Simulation summary

monoclinic Rb2HfBr4I2 (C2/m) by HISS -> theoretical bandgap energy 4.32 eV
tetragonal lithium yttrium selenide LiYSe2 (P4/mmm) by GW (G0W0 from r²SCAN) -> theoretical bandgap energy 1.38 eV
orthorhombic yttrium molybdenum oxide Y2MoO6 (P2_12_12_1) by HSE06 -> theoretical bandgap energy 3.93 eV
tetragonal HfGeO4 (hafnium germanate) (I4_1/a), +2.4% uniaxial strain along [100] by HSE06 -> theoretical bandgap energy 6.00 eV
orthorhombic tungsten titanium oxide WTi3O8 (Immm), +2.4% biaxial strain in the (001) plane, other dimensions held by r2SCAN -> theoretical bandgap energy 0.00 eV
Cs2CoSeSF (Cm), +1% uniaxial strain along [11-20] by HSE06 -> theoretical bandgap energy 1.95 eV
CuZn2InSe4 (I-42m) by HSE06 -> theoretical bandgap energy 1.44 eV
orthorhombic Mn-Fe-Co-Ni compound MnFe2CoNi (Fmm2), -1% uniaxial strain along [010] by PBEsol -> theoretical bandgap energy 0.00 eV
A15 Zr3Au, -2% biaxial strain in the (110) plane by PBEsol -> theoretical bandgap energy 0.00 eV; vs lab value: unstrained Zr3Au (Pm-3n): band gap = 0 eV (a metal, no gap)
monoclinic copper niobium oxide CuNb3O8 (P2_1/c) by optB88-vdW -> theoretical bandgap energy 0.79 eV; vs lab value: band gap = 1.3 eV (300 K)
orthorhombic Na2SO4 (disodium sulfate) (Pnma) by HSE06 -> theoretical bandgap energy 7.19 eV
hexagonal Fe-Ir-Ga compound FeIrGa (P-62m) by r2SCAN -> theoretical bandgap energy 0.00 eV
cubic strontium calcium silver arsenide SrCaAgAs (F-43m) by MS2 (remark: doubtful: the gap is so narrow that the bands may be crossed or inverted) -> theoretical bandgap energy 0.05 eV
4H-metallic silver (P6_3/mmc), +2% biaxial strain in the (0001) plane by MN12-SX -> theoretical bandgap energy 0.00 eV; vs lab value: unstrained Ag (Fm-3m): band gap = 0 eV (a metal, no gap)
orthorhombic barium lanthanum manganese selenide BaLaMnSe4 (Cmcm) by HSE06 -> theoretical bandgap energy 0.00 eV
YRh4Zn3 (P4/mmm) by r2SCAN -> theoretical bandgap energy 0.00 eV
monoclinic barium aluminum selenide BaAl4Se7 (Pc), on the r2SCAN+rVV10 structure by G0W0 from HSE06 -> theoretical bandgap energy 4.30 eV
Rh2Pd3 (R-3m), -0.8% uniaxial strain along [1-100] by TPSS -> theoretical bandgap energy 0.00 eV
monoclinic nickel platinum germanide Ni6Pt2Ge (C2/m) by HSE06 -> theoretical bandgap energy 0.00 eV
LaPtI (P-3m1), +0.75% biaxial strain in the (0001) plane by HSE06+D3 -> theoretical bandgap energy 1.33 eV
tetragonal niobium nickel silicide NbNiSi2 (P4/nmm) by HSE06 -> theoretical bandgap energy 0.00 eV
triclinic C15H16ClN3O4 (P-1) by HSE06 -> theoretical bandgap energy 3.58 eV
tetragonal ordered Mg0.8Zn0.2O (I4/mmm), +1.2% biaxial strain in the (001) plane by HSE06 -> theoretical bandgap energy 4.62 eV
orthorhombic V2O5 (divanadium pentoxide) (Pnma) by HSE06 -> theoretical bandgap energy 2.84 eV; vs lab value: V2O5 (Pmmn): band gap = 2.23 eV
hexagonal Cs3As (tricesium arsenide) (P6_3cm) by RPBE -> theoretical bandgap energy 0.00 eV
trigonal rubidium potassium rhodium chloride Rb2KRhCl6 (P-3m1), (10-10) slab, 12.1 Å film by sX-LDA -> theoretical bandgap energy 3.76 eV
tetragonal LiSr2NSe (P4/mmm) by PBEsol+D3 (remark: doubtful: the gap is so narrow that the bands may be crossed or inverted) -> theoretical bandgap energy 0.12 eV
orthorhombic cesium ytterbium cobalt sulfide CsYbCoS3 (Cmcm) by HSE06 -> theoretical bandgap energy 2.11 eV
hexagonal Mn4NiC2As (P-6m2), +1.6% biaxial strain in the (11-20) plane, other dimensions held by PBEsol+DMFT -> theoretical bandgap energy 0.00 eV
monoclinic Be3GePN5 (C2) by HSE06 -> theoretical bandgap energy 4.68 eV
Zn0.5Mg0.5GeO3 (R-3), random alloy by HSE06 -> theoretical bandgap energy 5.03 eV
orthorhombic Cr4BC (Fdd2) by revTPSS -> theoretical bandgap energy 0.00 eV